DFT-r2SCAN run on intermetallic TaNb2 (I4/mmm, no. 139) finished: lowest optical phonon frequency at Γ (imaginary shown as negative) = 148.9 cm⁻¹
HSE06@PBE run on ordered Rb0.5K0.5H (P4/mmm, no. 123) finished: calculated bandgap = 3.82 eV
DFT-PBEsol run on AuScSe2 (P3m1), +2.4% biaxial strain in the (11-20) plane finished: lowest optical phonon frequency at Γ (imaginary shown as negative) = 62.54 cm⁻¹
r2SCAN+U+V run on potassium nickel palladium fluoride K2NiPdF6 (P4/mmm, no. 123), element: Pd finished: mean r2SCAN linear-response U = 5.01 eV, average intersite interaction V with the ligands from r2SCAN linear-response theory = 1.49 eV
PBE+D3(BJ) run on Ga2SeS (Cm), sheet, 4 layers finished: energy of cleavage = 0.30 J/m^2
DFT-PBE run on CaF2 (Fm-3m), -1% biaxial strain in the (001) plane finished: average volume per atom = 13.7 Å3/atom [expt.: unstrained CaF2 (Fm-3m): volume = 13.59 Å³/atom (298 K, diffraction)]
PBEsol+DMFT at 600 K run on dolomite-type MnSnB2O6, double counting: following, kelvin: 600 finished: magnetic-ion character at the poorer band edge in DMFT, set to 0 if gapless or if a wide band determines the gap = 0.0 %, average long-lived magnetic moment of the Mn atoms from DMFT = 4.9 Bohr magnetons
DFT-r2SCAN run on WRbSbO6 (Ima2, no. 46) finished: mass density = 5.93 g cm⁻³, energy relative to competing phases = -38 meV atom⁻¹, E_coh = 5.23 eV/atom
DFT (LDA) run on InSbSeTe2 (R3m, no. 160), nanosheet, 1 layer finished: CBM effective mass = 0.29 mₑ
DFT (LDA) run on ordered LaAs0.75P0.25 (Pm-3m, no. 221) finished: E_form = -1.54 eV/atom
Boltzmann equation in PET-MAD (on a structure that the potential relaxed and DFT didn't) run on gold scandium indium sulfide Au2ScInS4 (P2/m, no. 10), temperature: 300 finished: mean free path above which phonons carry half of the heat at 300 K (Boltzmann transport, machine-learned potential) = 81.3 nm
DFT (LDA) run on GaBP2 (P-4m2, no. 115) finished: lowest optical phonon frequency at Γ (imaginary shown as negative) = 159.6 cm⁻¹
DFT-PBE run on 2H-SiC (P6_3mc, no. 186) finished: mass density = 3.17 g cm⁻³, energy relative to competing phases = 4 meV atom⁻¹, E_coh = 6.41 eV/atom [expt.: density = 3.2 g/cm³ (2H wurtzite, single crystal, X-ray density, X-ray diffraction); SiC (phase not stated): cohesive energy = 1230 kJ/mol (298 K, enthalpy of atomization at 25 C)]
DFT-PBE run on praseodymium cobalt boride PrCo4B4 (P4_2/n, no. 86) finished: shear modulus G = 114 GPa, Young's modulus (Y) = 290 GPa
r2SCAN+rVV10 run on ZrHfSe2S4 (Pm, no. 6) finished: total magnetic moment per atom = 0.00 μB/atom
MACE-MPA-0 (machine-learned potential) run on ordered Ta0.5Nb0.5N (P-6m2, no. 187) finished: lowest optical phonon frequency at Γ (imaginary shown as negative) = 161.8 cm⁻¹
r2SCAN+rVV10 run on zirconium ruthenium antimonide ZrRuSb (F-43m, no. 216), (110) surface plane finished: work function = 3.99 eV
DFT-r2SCAN run on AgHS (R3m, no. 160) finished: E_form = -0.12 eV/atom
r2SCAN+U run on rubidium manganese chloride RbMnCl3 (Imma, no. 74) finished: mass density = 2.43 g cm⁻³, energy relative to competing phases = 47 meV atom⁻¹ [expt.: RbMnCl3 (hexagonal, hexagonal BaTiO3 type, P63/mmc): density = 3.1 g/cm³ (immersion)]
DFT-r2SCAN run on cerium cobalt germanide Ce2CoGe (Pmmn, no. 59) finished: E_form = -0.59 eV/atom
DFT-r2SCAN run on cesium thulium sulfide CsTmS2 (P6_3/mmc, no. 194) finished: mass density = 5.41 g cm⁻³, energy relative to competing phases = -74 meV atom⁻¹
DFT (LDA) run on intermetallic HfPdPb (F-43m, no. 216) finished: bulk modulus K = 137 GPa
DFT-HSE06 run on cesium praseodymium cadmium selenide CsPrCdSe3 (Cmcm, no. 63) (remark: 4f levels left out) finished: calculated minimum vertical gap between the valence and conduction bands = 2.95 eV
DFT-PBE run on manganese hydride Mn2H (P-3m1, no. 164) finished: calculated bandgap = 0.00 eV